BaCaW$_2$O$_8$ in I$\bar{4}$m2, on the lattice of BaSrW2O8 by PET-OMAD-S (machine-learned potential) (remark: without LO-TO splitting) => ω$_{max}$(Γ) 943 cm⁻¹
SrPt$_6$Al$_{12}$ in R$\bar{3}$m by r2SCAN => elastic modulus c$_{11}$ 212 GPa, elastic modulus c$_{12}$ 82.5 GPa, elastic modulus c$_{13}$ 69.6 GPa, elastic modulus c$_{33}$ 237 GPa, elastic modulus c$_{44}$ 70.6 GPa, elastic modulus c$_{14}$ -19.1 GPa
Y$_3$Ni$_4$Zn$_2$ in Amm2 by r2SCAN => elastic modulus c$_{44}$ 36.7 GPa, elastic modulus c$_{55}$ 41.5 GPa, elastic modulus c$_{66}$ 41.1 GPa
VCr3Mn4 in Pmmm by r2SCAN => density of states at the Fermi energy 0.44 per eV per atom
Nb$_2$NiSe$_2$S$_4$ in C2/m, at 300 K by r²SCAN+rVV10 => median v$_g$ (heat carriers, highest-κ direction) 2.9 km/s, κ-weighted median phonon lifetime for transport along the most conductive direction 21 ps
LuH$_2$O$_2$Cl in Pnma, N at the O position (N$_{\mathrm{O}}$) (site 2 of 2), 6.25% N by HSE06 => computed maximum bandgap in the neighbourhood of the Fermi energy 2.991 eV, computed HOMO-LUMO gap 2.938 eV, total magnetization of the cell 1 Bohr magnetons
Sr4N2S in Cmcm by r2SCAN => shortest Sr–N distance 2.54 Å, shortest Sr–S distance 2.90 Å
Zn2P4O12·8H2O in P-1 by r2SCAN => n(O 2p) per atom summed over filled states 5.1, VBM-referenced center of mass of the occupied O 2p partial DOS -3.14 eV
YScO2Se in P21/m, O vacancy, site 2e at 0.97 0.25 0.1 by HSE06 (remark: further charges may be stable) => (+2/+1) CTL above the VBM 1.97 eV, (+2/+1) CTL below the CBM 1.28 eV, (+1/0) CTL above the VBM 2.26 eV, (+1/0) CTL below the CBM 0.98 eV
La$_2$ZnSe$_4$ in Fd$\bar{3}$m by r²SCAN+rVV10 => dE_g/dP -24.4 meV/GPa, computed volume deformation potential of the band gap a$_V$ 1.36 eV, computed a$_V$ (lowest direct gap) 1.36 eV, modulus of hydrostatic compression 55.5 GPa
Ba$_2$ZrNbO$_6$ in Fm$\bar{3}$m by SevenNet-0 (machine-learned potential) => lowest zone-centre optic mode frequency (negative when imaginary) 88.09 cm⁻¹
Sc$_2$WO$_6$ in P321 by r²SCAN shifted to the HSE06 gap => n$_o$(589 nm) 2.25, RI at 589 nm (along c) 2.21
CrZr$_2$NbN$_4$ in C2/m by PBEsol => average nearest-neighbor distance at the 6-coordinate Zr site 2.249 Å
CaLa$_2$N in R3m by r²SCAN+rVV10 (remark: metallic, and in good metals electrons carry most of the heat) => B/G 2.39, longitudinal wave velocity 3.57 km/s, v$_t$ 1.85 km/s, Debye sound velocity v$_D$ 2.07 km/s, θ$_D$ 199 K, amorphous limit of the lattice thermal conductivity 0.42 W/(m K)
Gd$_2$W$_4$O$_{15}$ in P2$_1$/c, (001) face, O-terminated, with Gd and O beneath by r2SCAN => shift of the outer O atoms toward the vacuum, relative to the slab midplane 0.10 Å
Ba$_2$In in P$\bar{6}$2m by r2SCAN (remark: doubtful) => DOS near E$_F$ (about ±0.2 eV) 1.177 states/eV per atom
Rb$_2$PtSb in Cmcm, (110) face by r²SCAN+rVV10 => work function Φ 1.92 eV
Sr$_8$Cu$_3$In$_4$N$_5$ in Immm, electrons by r²SCAN+SOC (remark: The undoped crystal's own electrons and holes change the coefficient by 10 μV/K or more up to 10²¹ per cm³ at 300 K, up to 10²¹ at 600 K and up to 10²¹ at 900 K, and the second set's often at heavier doping and lower temperature too. Those values, of which some even have their sign reversed, hang on the overlap, and on giving electrons and holes the same relaxation time. r2SCAN can close a real gap) => absolute Seebeck coefficient S(T = 300 K) at doping level N = 1e+18 cm⁻³ -8 uV/K, absolute Seebeck coefficient S(T = 300 K) at doping level N = 1e+19 cm⁻³ -9 uV/K, absolute Seebeck coefficient S(T = 300 K) at doping level N = 1e+20 cm⁻³ -11 uV/K, absolute Seebeck coefficient S(T = 300 K) at doping level N = 1e+21 cm⁻³ 14 uV/K
ordered CdSe$_{0.5}$S$_{0.5}$ in P$\bar{4}$m2 by r²SCAN+rVV10 => n-type DOS effective mass 0.12 mₑ, effective density of states for electrons at T = 300 K 1.1e+18 cm^-3, energy of the next conduction band above the lowest one 2.28 eV, effective mass of a hole (m*$_h$) 0.77 mₑ, density of states effective mass of holes 1.7 mₑ, N$_v$ at 300 K 5.6e+19 cm^-3
Y$_6$SnS$_5$ in C2/m by HSE06 => computed bandgap energy 0.00 eV
amorphous Zn0.75Sn0.16Ge0.09O1.25 by r²SCAN+rVV10 (remark: a learned potential made the glass) => Cahill-Pohl minimum thermal conductivity at 300 K 0.96 W/(m K), high-temperature minimum thermal conductivity (Cahill model) 1.1 W/(m K), longitudinal speed of sound 5.18 km/s, transverse sound speed c$_T$ 2.58 km/s
Ca4In3Ge4 in C2/m, (40-1) surface by r²SCAN+rVV10 => surface energy σ 0.77 J/m²
Tb2SiO4Se in Pbcm, at 600 K by r2SCAN => median mean free path of heat-carrying phonons 6.2 nm, median velocity of the phonons responsible for heat conduction 2.2 km/s, median heat-carrier lifetime 3.5 ps
Cs$_2$CeNdS$_4$ in P$\bar{3}$m1 by r²SCAN+rVV10 (remark: 4f levels left out) => energy above the convex hull 1 meV/atom, crystallographic density D$_x$ 4.53 g/cc, M$_{tot}$ (excl. Nd 4f) 1 μB per formula unit
CaPd4In2Sn in R-3m by r2SCAN => enthalpy of formation -0.61 eV per atom
WP$_2$ in Immm by PET-OMat-S (machine-learned potential) => V/N 15.2 Å³/atom; vs expt.: WP2 (Cmc21): volume 14.64 Å³/atom (diffraction)
TiPdPt$_4$ in Cmmm by r2SCAN => elastic modulus c$_{11}$ 328 GPa, elastic modulus c$_{12}$ 204 GPa, elastic modulus c$_{13}$ 211 GPa, elastic modulus c$_{22}$ 331 GPa, elastic modulus c$_{23}$ 191 GPa, elastic modulus c$_{33}$ 327 GPa
TiNbCP in P$\bar{6}$m2 by r2SCAN => average Bader volume of Ti 8.6 Å3, average Bader volume of Nb 12.1 Å3, average Bader volume of C 12.7 Å3, average Bader volume of P 18.8 Å3
BaCaV$_2$O$_7$ in Pnma by r2SCAN => V/N 15.1 Å³/atom
V2(PO4)3 in P-1 by r²SCAN+U shifted to the HSE06 gap => refractive index at 589 nm for light polarized at 37° to b 2.37, refractive index n for 589 nm light polarised at 29° to the c axis 2.49, n (λ = 589 nm, E at 59° to a) 2.81
AgBiF$_4$ in P4/mmm, (001) face, terminated by a half-occupied layer of Ag, with 2 F beneath by r2SCAN => surface energy σ 0.53 J/m²
CaHfSe$_3$ in P6$_3$/mmc by r²SCAN+rVV10 => enthalpy of formation -1.50 eV per atom